| formula | symmetry | system | theory | remark | result | experimental value |
|---|---|---|---|---|---|---|
| tetragonal Ti<sub>4</sub>NbGa<sub>3</sub>(100) slab | I4/mmm | thickness t = 4.4 Å | DFT (r2SCAN) | - | work function φ 4.21 eV | - |
| AgCu2SbTe4 | I-42m | - | DFT (PBEsol) | - | wavenumber of the lowest-lying optical phonon at the Brillouin zone centre (negative if imaginary) 38.91 1/cm | - |
| orthorhombic YGa | Cmcm | - | r²SCANh | - | enthalpy of formation -0.78 eV atom⁻¹ | formation enthalpy -140 kJ/mol (powder, high-temperature direct synthesis calorimetry) |
| hexagonal FeScSe<sub>3</sub> | P-6m2 | - | r²SCAN+rVV10 | - | D<sub>calc</sub> 4.88 g/cc; energy relative to the most stable decomposition products 202 meV/atom; cohesive energy E<sub>c</sub> 4.42 eV atom⁻¹; total DOS at the Fermi energy 0.24 per eV per atom | - |
| glassy Zn–Ga–O (22.7 at.% Zn, 21.8 at.% Ga and 55.5 at.% O) | - | - | r²SCAN+rVV10 | a learned potential made the glass; this method failed its lab check; its conductivities tend to be low | Allen-Feldman thermal conductivity at 300 K 0.799 W/(m·K); thermal diffusivity at 300 K 0.305 mm²/s | - |
| Mg3(BO3)F3 | P63/m | - | DFT (r2SCAN) | - | electron polaron coupling constant α 2.48; e⁻ polaron binding energy 207 meV; m*<sub>pol</sub> (electron) 0.84 mₑ; Fröhlich electron-phonon coupling parameter for holes 18.1; mean energy of the longitudinal polar phonons 80 meV | - |
| SrZnGaSi5As2 | P-3m1 | - | DFT (r2SCAN) | - | average volume per atom 21.7 Å³/atom | - |
| rhombohedral CaIn<sub>2</sub>P<sub>2</sub> | R-3m | - | HSE06 + SOC | - | σ/τ (undoped, 600 K) 9.9e-05 ×10¹⁸ per Ω m s | - |
| Ba2Ti3Ir4O18 | P21/c | - | DFT (r2SCAN) | - | formation energy relative to the convex hull 3 meV/atom; cohesive energy E<sub>c</sub> 5.69 eV atom⁻¹; D<sub>calc</sub> 7.50 g/cc; ΔH<sub>f</sub> (incl. SOC) -2.085 eV atom⁻¹ | - |
| triclinic V<sub>5</sub>W<sub>3</sub>O<sub>20</sub> | P-1 | - | r²SCAN+U | - | net spin moment 0.11 μ_B/atom | - |
| beta-gallium(II) sulfide | P6<sub>3</sub>/mmc | XPS S 2p3/2 signal | hybrid DFT (HSE06) | - | VBM-referenced binding energy (BE) 161.27 eV | - |
| monoclinic La<sub>6</sub>NiPt<sub>2</sub> | P2<sub>1</sub>/c | - | DFT (r2SCAN) | - | net spin moment 0.07 μ_B/atom | - |
| tetragonal Sr<sub>3</sub>BN<sub>3</sub> | P4/mmm | point defect V<sub>N</sub>, multiplicity 1, Wyckoff letter c, fractional position 0.5, 0.5, 0 | hybrid DFT (HSE06) | further charges may be stable | (+2/+1) level relative to the valence band maximum 0.82 eV; (+2/+1) level's depth below the conduction band minimum 0.51 eV; (+1/0) level's depth below the conduction band minimum 0.01 eV | - |
| tetragonal La<sub>2</sub>Rh<sub>3</sub>ZnSi<sub>4</sub> | P-4m2 | - | DFT (r2SCAN) | - | resistivity–mean free path product along the worst axis 32.6 ×10⁻¹⁶ Ω m² | - |
| rhombohedral AlRhF<sub>6</sub> | R-3 | temp. 600 K | DFT (r2SCAN) | - | median MFP of heat-carrying phonons 19 nm; median phonon group velocity (heat-carrying modes) 3.8 km s⁻¹; median lifetime of heat-carrying phonons 4.7 ps | - |
| orthorhombic SrTc<sub>4</sub>As<sub>2</sub> | Cmmm | - | DFT (r2SCAN) | - | enthalpy of formation -0.50 eV atom⁻¹ | - |